Computed values

Calculations on Cu3GeO5 (P2/m) with r2SCAN (remark: the magnetic order is undecided) yield a maximum magnetic moment on an individual atom of 0.61 μB, a saturation magnetization of 0.00 T and a FM stabilisation energy against the most favourable competing order of -30 meV per magnetic atom.
Calculations on Ag2MnGeS4 (I-4) with r2SCAN yield a maximum magnetic moment on an individual atom of 4.17 μB, a saturation magnetization of 0.00 T and a FM stabilisation energy against the most favourable competing order of -7 meV per magnetic atom.
Calculations on Tc2OsZn (No. 225) with r2SCAN (remark: the magnetic order is undecided) yield a maximum magnetic moment on an individual atom of 0.35 μB, a saturation magnetization of 0.00 T, a magnitude of the spin polarization at the Fermi level of 0.0 % and a FM stabilisation energy against the most favourable competing order of -4 meV per magnetic atom.
Calculations on CrNbI6 (No. 162) with r2SCAN+rVV10 yield a maximum magnetic moment on an individual atom of 3.29 μB, a saturation magnetization of 0.20 T and a FM stabilisation energy against the most favourable competing order of 17 meV per magnetic atom.
With r2SCAN+U, we obtain for CoTa2O6 (C2/c) (remark: the magnetic order is undecided) a maximum magnetic moment on an individual atom of 2.62 μB, a saturation magnetization of 0.33 T and a FM stabilisation energy against the most favourable competing order of 0.0 meV per magnetic atom.
With r2SCAN, we obtain for SrEuCl2F2 (No. 99) (remark: the magnetic order is undecided) a maximum magnetic moment on an individual atom of 6.77 μB, a saturation magnetization of 0.69 T and a FM stabilisation energy against the most favourable competing order of 0.0 meV per magnetic atom.
Calculations on Cr3Rh3SiP2 (No. 189) with PBE yield a maximum magnetic moment on an individual atom of 2.69 μB, a saturation magnetization of 0.00 T, a magnitude of the spin polarization at the Fermi level of 0.0 % and a FM stabilisation energy against the most favourable competing order of -155 meV per magnetic atom.
Calculations on Np3Pt2Ga9 (Immm) with r2SCAN yield a maximum magnetic moment on an individual atom of 3.86 μB, a saturation magnetization of 0.17 T, a magnitude of the spin polarization at the Fermi level of 8 % and a FM stabilisation energy against the most favourable competing order of -172 meV per magnetic atom.
With r2SCAN+U, we obtain for double perovskite La2CoRuO6 a maximum magnetic moment on an individual atom of 2.58 μB, a saturation magnetization of 0.00 T and a FM stabilisation energy against the most favourable competing order of -11 meV per magnetic atom.
With r2SCAN+U, we obtain for NaVMo2O8 (No. 3) a maximum magnetic moment on an individual atom of 1.44 μB, a saturation magnetization of 0.00 T and a FM stabilisation energy against the most favourable competing order of -5 meV per magnetic atom.
With r2SCAN+U, we obtain for MnO (No. 6) a maximum magnetic moment on an individual atom of 4.12 μB, a saturation magnetization of 0.00 T and a FM stabilisation energy against the most favourable competing order of -136 meV per magnetic atom. As measured, MnO (Fm-3m) has an ordered moment of 4.79 μB (for Mn).
Calculations on KMnO2 (Pmmn) with r2SCAN+U yield a maximum magnetic moment on an individual atom of 3.32 μB, a saturation magnetization of 0.00 T and a FM stabilisation energy against the most favourable competing order of -53 meV per magnetic atom.
With r2SCAN+U, we obtain for BaFeSi2O6 (No. 87) a maximum magnetic moment on an individual atom of 3.44 μB, a saturation magnetization of 0.00 T and a FM stabilisation energy against the most favourable competing order of -14 meV per magnetic atom.
With r2SCAN+U+rVV10, we obtain for VO (No. 63) a maximum magnetic moment on an individual atom of 2.10 μB, a saturation magnetization of 0.00 T and a FM stabilisation energy against the most favourable competing order of -528 meV per magnetic atom.
Calculations on NaRuTeO6 (No. 146) with r2SCAN yield a maximum magnetic moment on an individual atom of 1.47 μB, a saturation magnetization of 0.00 T and a FM stabilisation energy against the most favourable competing order of -33.6 meV per magnetic atom.
With r2SCAN, we obtain for Ca3NpN4 (No. 139) a maximum magnetic moment on an individual atom of 1.04 μB, a saturation magnetization of 0.00 T and a FM stabilisation energy against the most favourable competing order of -23 meV per magnetic atom.
Calculations on TlCuAuO4 (No. 15) with r2SCAN yield a maximum magnetic moment on an individual atom of 0.60 μB, a saturation magnetization of 0.00 T and a FM stabilisation energy against the most favourable competing order of -8 meV per magnetic atom.
Calculations on double perovskite LiLa2MoO6 with r2SCAN yield a maximum magnetic moment on an individual atom of 0.48 μB and a saturation magnetization of 0.09 T.
Calculations on ZrCo2Zn (No. 225) with r2SCAN yield a maximum magnetic moment on an individual atom of 1.30 μB, a saturation magnetization of 0.00 T, a magnitude of the spin polarization at the Fermi level of 0.0 % and a FM stabilisation energy against the most favourable competing order of -106 meV per magnetic atom.
Calculations on Rb3Li2Mn3O8 (P2) with r2SCAN+U yield a maximum magnetic moment on an individual atom of 3.11 μB, a saturation magnetization of 0.00 T and a FM stabilisation energy against the most favourable competing order of -96.8 meV per magnetic atom.
Calculations on GdTa2V2C5 (No. 166) with r2SCAN yield a maximum magnetic moment on an individual atom of 6.89 μB, a saturation magnetization of 0.00 T, a magnitude of the spin polarization at the Fermi level of 0.0 % and a FM stabilisation energy against the most favourable competing order of -4 meV per magnetic atom.
With PBEsol, we obtain for Ti5Se8 (No. 164) a maximum magnetic moment on an individual atom of 0.28 μB, a saturation magnetization of 0.03 T, a magnitude of the spin polarization at the Fermi level of 24 % and a FM stabilisation energy against the most favourable competing order of 10 meV per magnetic atom.
Calculations on RbNiCl3 (No. 221) with r2SCAN+U+rVV10 yield a maximum magnetic moment on an individual atom of 1.64 μB, a saturation magnetization of 0.00 T and a FM stabilisation energy against the most favourable competing order of -137 meV per magnetic atom. In experiments on RbNiCl3 (P63/mmc), the ordered moment is 1.3 μB (for Ni, at a low temperature, by neutron scattering).
Calculations on BaCrTeSe (P21/m) with PBE yield a maximum magnetic moment on an individual atom of 3.16 μB, a saturation magnetization of 0.00 T and a FM stabilisation energy against the most favourable competing order of -213 meV per magnetic atom.